Calculated properties

Task: estimate the PBEsol result for LaRu2SiAs (I4mm) (6 GPa).
Answer: N(E) within ~0.2 eV of E_F 0.438 states/eV per atom

Q: What does r2SCAN+rVV10 give for Cd2SbAt (I-42d)?
A: The mean Bader charge on cadmium atoms is 0.43 e, the mean Bader charge on antimony atoms is -0.45 e and the mean Bader charge on astatine atoms is -0.42 e.

Task: estimate the r2SCAN result for niobium arsenide (NbAs) (P6_3/mmc).
Answer: elastic shear modulus 86.2 GPa, Young's modulus E 220 GPa, negative ratio of transverse to axial strain 0.28, mass density 7.93 g cm⁻³, bulk modulus 160 GPa and elastic anisotropy (universal index) 3.0
Experimentally, NbAs (tetragonal, I41md) has a density of 7.93 g/cm³ and a bulk modulus of 179.6 GPa (powder, 300 K, high-pressure XRD).

Task: estimate the MACE-MPA-0 (machine-learned potential) result for MgZn3S2Se2 (R-3m).
Answer: average volume per atom 18 Å3/atom

Task: estimate the r2SCAN+SOC result for silicon substituting for germanium in skutterudite SrPt4Ge12 (1-in-24 replacement).
Answer: N(E) within ~0.4 eV of E_F 0.465 states/eV per atom

Task: estimate the r2SCAN result for Y2CuGe2 (C2/m).
Answer: DOS(E_F) 0.42 per eV per atom

Task: estimate the HSE06 result for La5Si3N (I4/mcm).
Answer: largest magnitude of the magnetisation integrated over one La-centred atomic sphere 0.35 Bohr magnetons

Q: What does r2SCAN give for actinium(III) oxide (Ac2O3) (P-3m1)?
A: The optical dielectric constant is 4.19, the ionic dielectric constant ε_ion is 19.9, the refractive index (RI) is 2.05, the optical anisotropy Δn is 0.011, the reflectivity below the band gap is 0.118 and the electronic polarisability is 11.3 Å³ per formula unit.